Simulation summary

According to G₀W₀@r²SCAN (with r²SCAN's spin-orbit coupling added), rhombohedral SrZr(BO3)2 (No. 148) has a minimum vertical band gap from one-shot GW with spin-orbit coupling of 7.70 eV and a calculated difference between the direct and fundamental band gaps (G0W0+SOC) of 0.00 eV. At the r²SCAN+rVV10 level, tetragonal potassium magnesium arsenide (KMgAs) (No. 129) shows a density of 2.91 g/cm³, a signed distance to the hull of all other phases (positive above) of -125 meV/atom and an E_coh of 2.79 eV per atom. At the r²SCAN+rVV10 and r²SCAN level, trigonal Mg2Al2Te2S3 (No. 164) shows an αe of 1.01, an electron polaron binding energy of 39 meV, an e⁻ polaron eff. mass of 0.42 mₑ and a mean energy of the longitudinal polar phonons of 38 meV. At the r²SCAN+rVV10 level, orthorhombic Rb-In-Bi compound Rb3InBi2 (No. 72) shows a density-of-states mass of conduction electrons of 0.095 mₑ, an effective conduction band density of states (300 K) of 7.3e+17 per cm³, an energy difference between the first and second conduction bands of 0.91 eV, an effective mass (holes) of 1.8 mₑ, a hole density-of-states effective mass of 3.0 mₑ and a 300 K effective density of valence-band states NV of 1.3e+20 per cm³. At the r²SCAN level, Sr3AlN3 (P63/m) (at 300 K) shows an upper cut-off frequency enclosing 50% of the integrated spectral thermal conductivity κ(ω) for 100 nm grains of 71 cm⁻¹ and an upper cut-off frequency enclosing 90% of the integrated spectral thermal conductivity κ(ω) for 100 nm grains of 168 cm⁻¹. According to HSE06, monoclinic lithium silver iridium chloride (LiAg2IrCl8) (No. 10) has a largest sphere-integrated Ag moment magnitude of 0.32 μ_B, a largest sphere-integrated Ir moment magnitude of 0.24 μ_B and a largest sphere-integrated Cl moment magnitude of 0.23 μ_B. According to QSGW, InGaO3 II (r²SCAN-relaxed geometry) has a calculated E_gap of 5.05 eV. Measurements on InGaO3 (β-Ga2O3 type, C2/m) find a band gap of 3.3 eV (approximate). According to r²SCAN+U+rVV10, tetragonal iron gold iodide (FeAuI4) (No. 82) has an E_hull of 104 meV/atom, a density of 5.76 g/cm³ and a formation enthalpy with spin-orbit coupling of -0.116 eV per atom. According to r²SCAN, monoclinic cesium lead fluoride (Cs2Pb3F8) (No. 12) has a NN Pb–F separation of 2.40 Å and a NN Cs–F separation of 2.95 Å. According to r²SCAN, tetragonal Y-Mg-Pd-Ga compound Y2MgPd4Ga3 (No. 115) has a ρλ product along the least favorable axis of 17.7 ×10⁻¹⁶ Ω m². According to vdW-DF-cx, the (110) surface of cubic Sc-Zr-Ir-Ag compound ScZrIrAg (No. 216) (t_film = 9.3 Å) has a DOS within ~0.2 eV of EF of 0.842 states/eV per atom. At the r²SCAN level, trigonal Al3O3(PO4) (No. 157) shows an electronic contribution to the dielectric constant of 2.50, a frequency of the softest optical mode at the Brillouin-zone center of 192 cm⁻¹ and a maximum zone-center phonon frequency with LO-TO splitting of 1315 cm⁻¹. At the HSE06 level, hexagonal Zr2CSb (No. 194) shows a lowest Γ-point phonon frequency excluding acoustic modes (imaginary reported as negative) of 82.77 cm⁻¹. At the r²SCAN level, La4YAg5 (P4/mmm) shows a calculated E_gap of 0.00 eV. At the HSE06 level, triclinic IrSi3P3 (No. 1) shows a calculated Eg^dir of 2.07 eV, a calculated fundamental gap including spin–orbit effects of 1.47 eV and a calculated SOC-corrected minimum direct gap of 2.08 eV. Experiment gives IrSi3P3 (Cm) a smallest direct gap of 1.8 eV (powder, diffuse reflectance). According to r²SCAN, KCuTiTeSeS (P21/m) has a mean atomic volume of 23.6 Å³/atom. According to r²SCAN+rVV10, trigonal cesium lithium neptunium bromide (CsLiNpBr6) (No. 163) has an electron eff. mass (ab plane) of 27 mₑ. According to PBEsol, trigonal Ga2AlAs2Bi (No. 156) has a mean atomic volume of 25.6 Å³/atom. At the PBEsol level, cubic manganese cobalt rhodium germanide (MnCoRhGe) (No. 216) shows a spin polarisation of the current towards the majority spin of 94 %. According to r²SCAN+rVV10, dinickel silicide (100) on a NaInS2(10-11) substrate (remark: this method failed a lab check: work of separation) has an interfacial work of separation of 1.43 J/m2. At the r²SCAN level, hexagonal neodymium gold germanide (NdAuGe) (No. 186) shows a neodymium phonon band centre of 97 cm⁻¹, a gold phonon band centre of 82 cm⁻¹ and a germanium phonon band centre of 155 cm⁻¹. According to BLYP, tetragonal Zn2SSe (No. 122) (remark: doubtful: the differences between the cells may be largely numerical noise or rounding; without LO-TO splitting) has a highest-frequency Γ mode without LO–TO splitting of 301 cm⁻¹. According to r²SCAN, orthorhombic manganese tin sulfide (MnSn2S4) (No. 74) has a saturation magnetization of 0.32 T and a spin polarization of the density of states at the Fermi level of 29 %. According to r²SCAN, Ti3Ni7 (C2/m) has an electronic density of states at the Fermi level N(EF) of 0.55 per eV per atom. According to revPBE, CdP4 (P21/c) has a ΔEf of -0.08 eV per atom. According to r²SCAN, tetragonal Li-Au-Sn compound Li2AuSn2 (No. 141) has a mean atomic volume of 20.7 Å³/atom. According to LDA, cubic calcium aluminum fluoride (CaAlF6) (No. 225) has a lowest Γ-point phonon frequency excluding acoustic modes (imaginary reported as negative) of 21.46 cm⁻¹. At the r²SCAN level, monoclinic calcium lanthanum platinum oxide (CaLa2PtO6) (No. 14) shows a density of 7.33 g/cm³, a signed distance to the hull of all other phases (positive above) of -32 meV/atom and an E_coh of 6.04 eV per atom. According to r²SCAN, rhombohedral LiScZr4Pt4Sn5 (No. 160) has a net magnetization of 0.00 Bohr magnetons per atom. According to r²SCAN, orthorhombic Ca-Cu-Ag compound Ca2CuAg3 (No. 69) has a ρλ product along the least favorable axis of 20.0 ×10⁻¹⁶ Ω m². At the r²SCAN level, monoclinic Ba-Ga-Sn compound Ba2Ga2Sn3 (No. 12) shows an ε2 at 0.5 eV excluding the intraband (Drude) term of 22, an ε2 at 0.75 eV excluding the intraband (Drude) term of 24, an ε2 at 1 eV excluding the intraband (Drude) term of 22, an ε2 at 1.25 eV excluding the intraband (Drude) term of 25, an ε2 at 1.5 eV excluding the intraband (Drude) term of 23 and an ε2 at 2 eV excluding the intraband (Drude) term of 25. According to r²SCAN, tetragonal yttrium platinum copper germanide (YPtCuGe2) (No. 119) has a DOS at EF with SOC of 0.33 per eV per atom.